Ga2PN [P-4m2] by PBEsol -> average linear thermal expansion coefficient at 300 K 5.678 ppm/°C, Grüneisen γ(300 K) 0.910, constant-pressure heat capacity (Cp) at 300 K 82.40 J/(mol K), S(298.15 K) 89.56 J/(mol K)
W [Im-3m] by PBEsol -> average linear thermal expansion coefficient at 300 K 4.344 ppm/°C, Grüneisen γ(300 K) 1.668, constant-pressure heat capacity (Cp) at 300 K 24.21 J/(mol K), S(298.15 K) 32.96 J/(mol K) [experiment: linear thermal expansion coefficient 4.4 10⁻⁶/K (bcc), Grüneisen parameter 1.54 (293 K), heat capacity 25.4 J/(mol K) (bcc, 293 K), standard entropy 32.6 J/(mol K) (298.15 K, evaluated compilation)]
β-brass (CuZn) [Pm-3m, #221] by PBE -> average linear thermal expansion coefficient at 300 K 21.69 ppm/°C, Grüneisen γ(300 K) 2.420, constant-pressure heat capacity (Cp) at 300 K 50.52 J/(mol K), S(298.15 K) 76.78 J/(mol K) [experiment: heat capacity 49.2 J/(mol K) (298 K)]
CuAgAl2S4 [I-4, #82] by PET-OMAD-S (machine-learned potential) -> average linear thermal expansion coefficient at 300 K 5.910 ppm/°C, Grüneisen γ(300 K) 0.753, constant-pressure heat capacity (Cp) at 300 K 175.60 J/(mol K), S(298.15 K) 235.68 J/(mol K)
YHg [Pm-3m] by PET-OMAD-S (machine-learned potential) -> average linear thermal expansion coefficient at 300 K 16.14 ppm/°C, Grüneisen γ(300 K) 1.961, constant-pressure heat capacity (Cp) at 300 K 50.48 J/(mol K), S(298.15 K) 100.32 J/(mol K)
sphalerite zinc telluride (ZnTe) by PBEsol -> average linear thermal expansion coefficient at 300 K 7.912 ppm/°C, Grüneisen γ(300 K) 0.855, constant-pressure heat capacity (Cp) at 300 K 48.32 J/(mol K), S(298.15 K) 81.50 J/(mol K) [experiment: linear thermal expansion coefficient 8.2 10⁻⁶/K (300 K), Grüneisen parameter 0.07 (zincblende, low-temperature limit, from thermal expansion), heat capacity 50.2 J/(mol K) (300 K), standard entropy 79.496 J/(mol K)]
Na2O [Fm-3m] by PET-OMAD-S (machine-learned potential) -> average linear thermal expansion coefficient at 300 K 25.87 ppm/°C, Grüneisen γ(300 K) 1.406, constant-pressure heat capacity (Cp) at 300 K 69.36 J/(mol K), S(298.15 K) 76.53 J/(mol K) [experiment: heat capacity 68.2 J/(mol K) (C1 type, 298 K), standard entropy 75.1 J/(mol K) (298 K)]
CsCl-type ScAg by PBE -> average linear thermal expansion coefficient at 300 K 14.77 ppm/°C, Grüneisen γ(300 K) 1.772, constant-pressure heat capacity (Cp) at 300 K 50.76 J/(mol K), S(298.15 K) 85.64 J/(mol K)